Calculated properties

As2HfSc [R-3m] / r2SCAN / D(E_F): 0.39 per eV per atom
Cd2Te3Zn [Cc], cadmium self-interstitial / r2SCAN+rVV10 with HSE06 band edges (remark: further charges may be stable) / unpaired electron number in the q = +2 state: 0.00 / unpaired electron number in the q = +1 state: 1 / unpaired electron number in the q = 0 state: 0.00
aurivilliusite (Hg2IO) / r2SCAN+rVV10 / electric field gradient V_zz at O: -9.25 ×10²¹ V/m² / O-site field-gradient asymmetry parameter: 0.22 / abs(C_Q) for O: 5.73 MHz / highest nuclear quadrupole resonance frequency of oxygen: 1.70 MHz / electric field gradient V_zz at I: -14.4 ×10²¹ V/m² / I-site field-gradient asymmetry parameter: 0.60
B2Li2S5 [Cmcm] / r2SCAN / ΔH_f: -0.82 eV/atom
Cu2S4SnZn [Pmn2_1] / r2SCAN / ε_inf: 8.80 / ionic dielectric constant: 2.32 / index of refraction: 2.97 / optical anisotropy Δn: 0.175 / optical reflectivity at photon energies below E_g: 0.246 / electronic contribution to the polarizability: 27.4 Å³ per formula unit; vs experiment: Cu2S4SnZn (I-4): electronic permittivity = 6.95 (Sellmeier extrapolation to infinite wavelength, spectroscopic ellipsometry), refractive index = 2.817 (at 590.4 nm, 300 K, spectroscopic ellipsometry)
In2MgY3 [P4/mmm] / r2SCAN / Y 4d PDOS at E_F (states/eV/Y atom): 0.88 / In 5s PDOS at E_F (states/eV/In atom): 0.024 / In 5p PDOS at E_F (states/eV/In atom): 0.20
Al3As4In3P2 [Cm] / HSE06 / calculated smallest direct gap: 1.676 eV
P3ScSr3 [Pnma] / r2SCAN+rVV10 / occupation n_3d per Sc atom: 1.7 / occupation n_3p per P atom: 4.7 / occupied P 3p band centre relative to the VBM: -1.12 eV
zeta phase FeZn13, biaxially strained by -1.2% in the (001) plane / PET-OMat-S (machine-learned potential) / energy relative to the unstrained structure: 1.760 meV/atom / direction-averaged in-plane stress σ_ip (positive for tension): -1.616 GPa
Zn8Se7S [F-43m], Fe on Zn's site, site 16e at 0.62 0.62 0.62, in the growth that favours it most / r2SCAN with HSE06 band edges / E_f(q = +1, E_F = E_VBM): -0.40 eV / E_f(q = 0, E_F = E_VBM): 0.31 eV / E_f(q = -1, E_F = E_VBM): 2.68 eV
O5V2 [P4/n] / r2SCAN+rVV10 / calculated electronic band gap: 1.64 eV; vs experiment: O5V2 (orthorhombic layered (Pmmn)): optical gap = 2.38 eV (optical reflectance)
Ba6Si [P21/c] / r2SCAN / ΔH_f: -0.19 eV/atom
Au3Cu [Pmmn], biaxially strained by -1.6% in the (001) plane / HSE06 (remark: doubtful: the k-mesh, or the interpolation on it, may be too coarse) / N(E) within ~0.2 eV of E_F: 0.237 states/eV per atom
Sc3Y4 [R-3] / r2SCAN / Y 4d PDOS at E_F (states/eV/Y atom): 1.04 / Sc 3d PDOS at E_F (states/eV/Sc atom): 1.11
Li2SrSiO4 [I-42m] / r2SCAN / energy separation ΔE to the next valence band: 0.11 eV
Fm-3m Rh(111) on P63/mmc YSF(0001) / r2SCAN+rVV10 / minimum interfacial distance: 2.17 Å / potential step due to the interface dipole: -0.209 eV
pseudocubic Si3P4 [P-43m], (100) surface, ending in half a plane of Si over 2 P, from the bulk band edges / HSE06 / conduction band minimum below the vacuum level: 4.52 eV
ilmenite-type O3TiZn, biaxially strained by +1.2% in the (0001) plane / LDA+U / volume: 10.2 Å3/atom
AuCl3 [P2_1/c], biaxially strained by +1% in the (001) plane / r2SCAN+D3(BJ) (remark: doubtful) / hole effective mass m_h* harmonically averaged over directions: 2.429 m_e
R3m MoS2(0001) on P63mc BeO(0001)B, fit 2 / r2SCAN+rVV10 / ideal work of separation: 0.616 J/m² / minimum interfacial distance: 2.26 Å / potential step due to the interface dipole: -0.301 eV
GaGd2O7Sb [Imma] / r2SCAN / volume: 12.3 Å3/atom
As3AuSn2 [Cc] / r2SCAN with spin–orbit coupling (remark: The undoped crystal's own electrons and holes change the coefficient by 10 μV/K or more up to 10²⁰ per cm³ at 300 K, up to 10²⁰ at 600 K and up to 10²¹ at 900 K, and the second set's often at heavier doping and lower temperature too. Those values, of which some even have their sign reversed, hang on the overlap, and on giving electrons and holes the same relaxation time. r2SCAN can close a real gap. HSE06 gives these bands no gap) / undoped Seebeck coefficient along the best-conducting direction at 300 K: 1 μV/K / undoped Seebeck coefficient along the best-conducting direction at 600 K: -5 μV/K / undoped Seebeck coefficient along the best-conducting direction at 900 K: -13 μV/K / intrinsic S at T = 300 K along the principal axis with the second-largest σ: -23 μV/K / intrinsic S at T = 600 K along the principal axis with the second-largest σ: -44 μV/K / intrinsic S at T = 900 K along the principal axis with the second-largest σ: -56 μV/K
CuAu-I AlAs2Ga, bands: hse06, direction: fastest, kelvin: 300, field: 100, length: 50 / ensemble Monte Carlo (on r2SCAN's valleys corrected by HSE06) / Monte Carlo electron mobility along the field: 1600 cm²/(V s)
Si(111)/TiCo2 interface / r2SCAN with HSE06 band edges (remark: this method failed its lab check) / Schottky barrier to the conduction band: 0.56 eV / Schottky barrier to the valence band: 0.56 eV
CdCu2Se4Si [Pmn2_1], (110)-oriented surface, outermost layer CdSe, subsurface CuSe, from the bulk band edges / HSE06 / E_vac − E_VBM: 5.38 eV
Zn7Ga4Al [P-3m1] / r2SCAN / CIELAB lightness: 93 / CIE a*: 2 / color parameter b*: -1 / C*: 2
ScSe [Cmcm] / r2SCAN+rVV10 / Sc 3d PDOS at E_F (states/eV/Sc atom): 0.70 / Se 4p PDOS at E_F (states/eV/Se atom): 0.068
AuNiPt2 [R-3m] / r2SCAN / average Bader charge of Ni: 0.51 e / average Bader charge of Pt: -0.25 e / average Bader charge of Au: -0.01 e
Cd2SeS [P3m1] / Stillinger-Weber (force field) / volume: 26.2 Å3/atom
monoclinic AlNbO4, -1.5% strain applied along the [010] axis / PBEsol / softest optical mode frequency at q = 0 (negative if unstable): 126.1 cm^-1 / average ε_∞: 4.183 / isotropically averaged refractive index n(λ → ∞): 2.045
LaP4Ru4Y [P4/mmm] / r2SCAN / one-dimensional rms displacement of La atoms at 0 K: 0.037 Å / one-dimensional rms displacement of Y atoms at 0 K: 0.039 Å / one-dimensional rms displacement of Ru atoms at 0 K: 0.033 Å / one-dimensional rms displacement of P atoms at 0 K: 0.045 Å
KO11V6 [P2_1] / r2SCAN+U shifted to the HSE06 gap / calculated energy difference ΔE (absorption onset minus band gap): 0.06 eV / direct absorption onset at α = 10 μm⁻¹: 1.73 eV / direct absorption coefficient at 589 nm: 30 per μm / η_max of an ideal 0.5 μm thick solar cell (direct transitions only): 28.7 %